Calculated properties

1. GaSb$_4$As$_5$ (space group Cm, no. 8): PBEsol E$_f$ 0.07 eV atom⁻¹
2. GeAs$_2$O$_4$ (space group P2$_1$/c, no. 14), self-trapped electron: r2SCAN stabilisation energy of the self-trapped state 1.01 eV, energy level below the conduction band minimum 3.00 eV, lattice distortion energy 1.99 eV, activation energy for hopping 0.80 eV
3. ScAg$_4$ (space group I4/m, no. 87): r2SCAN volume 17.8 Å³/atom [experimental value: volume = 17.58 Å³/atom (diffraction)]
4. HfZrO$_4$ (HZO) (space group Pc, no. 7), (Al$_{\mathrm{Hf}}$ + Mg$_{\mathrm{Hf}}$) complex, ordered mixed crystal: r2SCAN (remark: the host may rearrange around Al_Hf–Mg_Hf(0); the host may rearrange around Al_Hf–Mg_Hf(-1)) acceptor ionization energy (0/-) 0.42 eV
5. La$_3$Au$_4$Ga$_7$ (space group C2/m, no. 12): r2SCAN perceptual lightness L* 83, CIELAB a* (+ red, − green) 1, CIELAB yellow-blue coordinate b* 5, C* 5
6. SrCaZn$_2$F$_8$ (space group I$\bar{4}$, no. 82): r2SCAN C$_{11}$ 115 GPa, C$_{12}$ 62.1 GPa, C$_{13}$ 47.6 GPa, C$_{33}$ 106 GPa, C$_{44}$ 22.8 GPa, C$_{66}$ 15.7 GPa
7. ScMo$_3$C$_3$ (space group Pm$\bar{3}$m, no. 221): r2SCAN net magnetization 0.00 μB per atom
8. Mg$_2$RhAu$_4$ (space group I4/mmm, no. 139): HSE06 lowest zone-centre optic mode frequency (negative when imaginary) 46.15 cm^-1